compound	symmetry	case	measured	method	remark	result
Mg₂Cd₅FeSn₄O₁₆	P2, #3	-	-	r²SCAN+U	-	mass density 6.34 g/cm³; decomposition energy (negative if stable) 3 meV per atom
amorphous Si₇₀N₂₂H₈ (ρ = 2.144 g/cm³)	-	-	-	r²SCAN with HSE06's shift	a learned potential made the glass; this method failed a lab check: refractive index	refractive index at a wavelength of 633 nm 3.386
Cu₃BrCl₃	P6₃/m, #176	-	-	HSE06	-	calculated bandgap 0.00 eV
Mg₂Ga₂SeS₄	P-3m1, #164	antisite S on the Se sublattice, in the growth environment that most promotes this defect	-	r²SCAN+rVV10 with HSE06 band edges	Its formation energy is below zero at every Fermi level, so either the crystal takes up this defect in bulk, or a competing phase that would limit it isn't listed	defect formation energy E^f for a mid-gap Fermi level -0.27 eV
Cs2Ca2AsSb	P4mm	-	-	HSE06	-	effective mass of electrons 0.23 m_e
Fr₂RbF₃	Immm, #71	-	-	r²SCAN	-	calculated minimum direct band gap 5.40 eV; calculated band gap with SOC 5.25 eV; calculated lowest direct energy gap with spin–orbit effects 5.33 eV
La3Au2Zn	Cmmm	-	-	r²SCAN	-	imaginary part of the dielectric constant due to interband transitions at 3 eV 5.9; imaginary part of the dielectric constant due to interband transitions at 5 eV 8.8
MgScCuSn	F-43m, #216	in the unit cell of MgScPdSn	-	r²SCAN	-	lowest ω_opt(Γ) (< 0 if imaginary) 76.58 1/cm; electron MFP at room temperature 6.753 nm
Ti5Ir6Ga	Immm	193Ir Mössbauer spectrum	-	r²SCAN	-	site-averaged isomer shift δIS (rel. to Ir metal) 0.92 mm/s
ordered RbBr₀.₂₅Cl₀.₇₅	Cmmm, #65	-	-	r²SCAN+rVV10	-	energy separation ΔE to the next valence band 0.01 eV
beta-cuprous mercuric iodide	-	-	-	r²SCAN+rVV10	-	average partial charge on copper by Bader partitioning 0.38 e; average partial charge on mercury by Bader partitioning 0.41 e; average partial charge on iodine by Bader partitioning -0.29 e
NdScSi	I4/mmm	neutral Sc vacancy, Sc-rich	-	r²SCAN	-	unrelaxed defect formation energy 2.35 eV; net magnetic moment change without the 4f contribution -2.6 μ_B
Ti₅Si	P-62m, #189	-	-	r²SCAN	-	elastic shear modulus 58.1 GPa; modulus of elasticity 152 GPa; Poisson ratio 0.31; mass density 4.58 g/cm³; bulk modulus −V(∂P/∂V) 130 GPa; elastic anisotropy (universal index) 0.48
NbIn	I4/mmm	Ga substituting for In, 1 in 12	-	HSE06	doubtful: the cells may differ in a second way, such as a distortion that only some of them made, so their differences needn't come from the stated change	DOS within ~0.4 eV of EF 0.436 states/eV per atom
tetragonal zirconium oxide	-	Ir incorporated on the Zr sublattice	-	DD-RSH-CAM	-	(0/-) charge transition level above the VBM 3.63 eV; (0/-) charge transition level below the CBM 3.03 eV; (-/3-) charge transition level above the VBM 4.24 eV; (-/3-) charge transition level below the CBM 2.42 eV
Ba₃Pt₂Zn₄	C2/m, #12	-	-	r²SCAN	-	unscreened Drude ħω_p 3.81 eV; smallest eigenvalue of the unscreened plasma frequency tensor 3.25 eV; energy of the lowest plasmon mode 6.33 eV; plasmonic figure of merit −ε′/ε″ at 633 nm 0.57; percentage of solar radiation absorbed by an opaque slab 41 %; VLT (10 nm film) 41 %
LaYCo₁₀	Pmmm, #47	-	-	r²SCAN	-	calculated bandgap 0.00 eV
MgPtO₂	Cmmm, #65	-	-	r²SCAN	-	Mg-site Vzz -1.49 ×10²¹ V/m²; magnesium electric field gradient (EFG) asymmetry parameter 0.02; Mg NQCC (absolute value) 7.18 MHz; highest ν_NQR(Mg) 2.15 MHz
Cs₂Bi₄Se₇	P2₁/m, #11	-	-	HSE06 with spin-orbit coupling	-	calculated bandgap 0.67 eV
M-type lutetium orthotantalate	-	-	-	r²SCAN	-	dimensionless Fröhlich hole–phonon coupling constant 4.12; hole-polaron binding energy Eb 295 meV; average ħω_LO 67 meV
Na₂VBr₄	Cmmm, #65	-	-	r²SCAN+U+rVV10	-	Na-site Vzz -0.28 ×10²¹ V/m²; sodium electric field gradient (EFG) asymmetry parameter 0.42; Na NQCC (absolute value) 0.693 MHz; highest ν_NQR(Na) 0.357 MHz; V-site Vzz 0.55 ×10²¹ V/m²; vanadium electric field gradient (EFG) asymmetry parameter 0.95
C13H21BrN2O	P-1	-	-	r²SCAN+rVV10	-	hull distance 110 meV per atom; cohesive energy (E_coh) 4.50 eV atom⁻¹; mass density 1.49 g/cm³
MgTa2B6	P6/mmm	-	-	r²SCAN	-	Ta 5d orbital occupancy per atom 3.9; Ta 5d-band center vs. EF (occupied states) -4.68 eV; B 2p orbital occupancy per atom 2.7; B 2p-band center vs. EF (occupied states) -5.95 eV
LiBaAs	P-6m2, #187	Ba vacancy defect, in the growth environment that most promotes this defect	-	r²SCAN+rVV10 with HSE06 band edges	further charges may be stable	defect formation energy ΔHD,q (q = +4, EF = EV) 4.06 eV; defect formation energy ΔHD,q (q = +3, EF = EV) 3.79 eV; defect formation energy ΔHD,q (q = +2, EF = EV) 3.21 eV; defect formation energy ΔHD,q (q = +1, EF = EV) 3.33 eV; defect formation energy ΔHD,q (q = 0, EF = EV) 3.48 eV; defect formation energy ΔHD,q (q = -2, EF = EV) 3.65 eV
Sb₂O₃ (100) (valentinite type)/Cu (111) interface	-	-	-	r²SCAN+rVV10 with HSE06 band edges	-	n-type Schottky barrier 1.20 eV
pyrite-type plumbic oxide	Pa-3, #205	-	-	HSE06 + spin-orbit coupling	Its coefficient falls faster with doping than any band allows, so the sums have failed	intrinsic carrier concentration at room temperature 1.7e+19 cm^-3; intrinsic carrier concentration at 600 K 3.7e+19 cm^-3; intrinsic carrier concentration at 900 K 6.6e+19 cm^-3
GeS₂F₁₂	Pnnm, #58	-	-	r²SCAN+rVV10	-	average Bader volume per Ge atom 5.4 Å^3; average Bader volume per S atom 8.7 Å^3; average Bader volume per F atom 14.4 Å^3
Li2O2	Immm	-	Li2O2 (P63/mmc): bulk modulus = 94.77 GPa (powder, synchrotron XRD in a diamond anvil cell to 57 GPa)	r²SCAN	-	∂Eg/∂p -0.1 meV/GPa; calculated dE_g/d ln V 0.01 eV; calculated change in the smallest direct energy gap per unit volumetric strain -0.88 eV; bulk modulus −V(∂P/∂V) 75.5 GPa
barium diazide	P2₁/m, #11	self-localized hole	-	r²SCAN	-	self-trapping energy 0.73 eV; Et − Ev 1.95 eV; energy cost of the lattice distortion 1.22 eV; hopping activation energy Ea 0.11 eV
C₂₂H₁₄N₂O₂S	C2/c, #15	+0.8% (100) biaxial strain	-	SCC-DFTB+LJ (tight binding)	doubtful	effective mass of electrons 8.73 m_e
lithium borocarbide	P6₃/mmc, #194	-	-	r²SCAN	-	Fröhlich α (electrons) 0.258; Eb (electron polaron) 21 meV; average ħω_LO 82 meV
C₁₄H₁₂N₄O₃S	P2₁, #4	-	-	r²SCAN+rVV10	-	effective mass of electrons 22.00 m_e